Within r2SCAN+rVV10, Ba<sub>4</sub>SrS<sub>5</sub> (Immm) is found to have a calculated VBM–CBM gap of 2.54 eV.
SiP (silicon phosphide) (P-3m1) ((0001) in-plane biaxial strain of +0.5%) was studied in HSE06+D3(BJ), where its calculated minimum direct band gap equals 2.572 eV. As measured, unstrained SiP (Cmc21) has a band gap of 1.71 eV.
Within r2SCAN meta-GGA, Sr4Pt3Si (Pmm2) is found to have a reflectance at 450 nm of 43 %, a reflectance at 550 nm of 45 %, a reflectance at 633 nm of 43 % and a reflectance at 650 nm of 43 %.
Within r2SCAN meta-GGA, Nb<sub>6</sub>NiSn (Pm-3) is found to have a bulk modulus K of 163 GPa.
MnIr<sub>5</sub>Al<sub>4</sub> (P4/mmm) was studied in r2SCAN meta-GGA, where its Mn-site μ<sub>spin</sub> magnitude (incl. SOC) equals 3.92 μ_B.
Neutral Si<sub>Au</sub> in LaYAuSi<sub>3</sub> (Fmmm) (24-atom simulation cell, with respect to the elemental phases) was studied in PET-MAD-S 1.6 (machine-learned potential), where its energy of formation equals 1.35 eV.
Within r2SCAN+U, Mg<sub>14</sub>ZnCoO<sub>16</sub> (P4/mmm) is found to have a hole effective mass along the c axis of 4.5 m_0.
Within HSE06 hybrid DFT, VRh<sub>2</sub> (Pnma) (remark: doubtful: it includes the strain energy of another functional's geometry) is found to have an E<sub>f</sub> of -0.53 eV/atom.
CuAl<sub>3</sub>As<sub>2</sub>Se<sub>2</sub> (P-4m2) was studied in DD-r2SCANH with spin-orbit coupling, where its lowest direct band-to-band transition energy minus band gap in DD-r2SCANH equals 0.00 eV.
CoGaAl (P4<sub>2</sub>/mmc) (uniaxial [001] strain of +2%) was studied in PBEsol+DMFT, where its calculated VBM–CBM gap equals 0.00 eV.
Nb<sub>2</sub>TeSe<sub>3</sub> (P3m1) was studied in r2SCAN+rVV10, where its mean Bader effective charge Q<sub>B</sub> of Nb equals 1.45 e, its mean Bader effective charge Q<sub>B</sub> of Te equals -0.53 e and its mean Bader effective charge Q<sub>B</sub> of Se equals -0.79 e.
Within r2SCAN+DMFT at 600 K, VO (vanadium monoxide) (Pmmn) (double counting: following, bands: r2scan, kelvin: 600) is found to have a share of the density of states projected onto magnetic ions at the poorer gap edge in dynamical mean-field theory (0 if there is no gap or a wide band sets it) of 92 %.
Within r2SCAN meta-GGA, the YCu<sub>5</sub>/GaN(000-1) contact is found to have an interface energy of 1.16 J m-2.
Within HSE06 hybrid DFT, InF<sub>4</sub> (C2/m) is found to have a calculated VBM–CBM gap of 6.51 eV.
Within r2SCAN meta-GGA, the (110) surface of Ca5Au3 (I4/mcm) (ending in half a plane of Ca4Au2 over Au) is found to have a mean in-plane tensile surface stress of 0.4 N/m.
Within r2SCAN meta-GGA, the (10-11) surface of Sc3Rh4Cu (R-3m) (ending in half a plane of Cu over Rh) is found to have a mean in-plane tensile surface stress of 1.7 N/m.